Calculated properties

1. LiTi4Sn3 (P-6c2): GGA-PBE volume 18.9 Å³/atom
2. alpha-Sn, +2.25% equibiaxial strain in (110): r²SCAN volume 36.5 Å³/atom; vs expt.: unstrained Sn (Fd-3m): volume 34.19 Å³/atom (diffraction)
3. cubic VMnFeAl (F-43m, No. 216): r²SCAN volume 13.3 Å³/atom
4. trigonal Au₂SnIn (P3m1, No. 156): GGA-PBEsol volume 23.2 Å³/atom
5. triclinic Li₂Mn₂O₅ (P-1, No. 2): r²SCAN volume 9.0 Å³/atom
6. triclinic ReF₄ (P-1, No. 2): r²SCAN volume 14.8 Å³/atom
7. 2H-Ag, relaxed from hcp: SCC-DFTB (tight binding) volume 19.3 Å³/atom; vs expt.: volume 17.81 Å³/atom (diffraction)
8. osbornite (TiN), under an applied pressure of 4.5 GPa: GGA-PBE volume 9.5 Å³/atom; vs expt.: TiN (Fm-3m) at ambient pressure: volume 9.49 Å³/atom (diffraction)
9. hexagonal TiOsB (P-62m, No. 189): r²SCAN volume 11.6 Å³/atom
10. orthorhombic NiSi₂AsP₂ (Imm2, No. 44): GGA-PBEsol volume 17.8 Å³/atom
11. MgIr3Pt2Zn4 (P4/mmm): r²SCAN volume 14.0 Å³/atom
12. tetragonal BAlN₂ (P-4m2, No. 115), -0.5% equibiaxial strain in (001): PBE+D3(BJ) volume 8.0 Å³/atom
13. orthorhombic KMg₄Bi₃ (Cmcm, No. 63): GGA-PBE volume 32.7 Å³/atom
14. monoclinic LiTaSi₂O₇ (P2₁, No. 4): r²SCAN volume 12.7 Å³/atom
15. hexagonal La₂Hg₂I (P6₃/mmc, No. 194): r2SCAN+rVV10 volume 31.7 Å³/atom
16. tetragonal LiAlPo₂ (P-4m2, No. 115): r2SCAN+rVV10 volume 32.1 Å³/atom
17. rhombohedral SrCoF₆ (R-3m, No. 166): PBE+U volume 12.9 Å³/atom
18. tetragonal ordered GaP₀.₇₅As₀.₂₅ (P-4m2, No. 115): GGA-PBEsol volume 20.7 Å³/atom
19. tetragonal RaBeCl₄ (I4₁/a, No. 88): GGA-PBEsol volume 26.0 Å³/atom
20. NaPd (P-6m2): r²SCAN volume 17.1 Å³/atom
21. Bi2Ge2Po2Te3 (P3m1): r2SCAN+D4 volume 32.3 Å³/atom
22. tetragonal ordered LiI₀.₅Cl₀.₅ (P4/mmm, No. 123): GGA-PBEsol volume 21.5 Å³/atom
23. tetragonal TiSiO₄ (I-4m2, No. 119), +2.4% strain applied along the [110] axis: WC volume 10.2 Å³/atom
24. hexagonal U₃TaSb₅ (P6₃/mcm, No. 193): r2SCAN+rVV10 volume 25.2 Å³/atom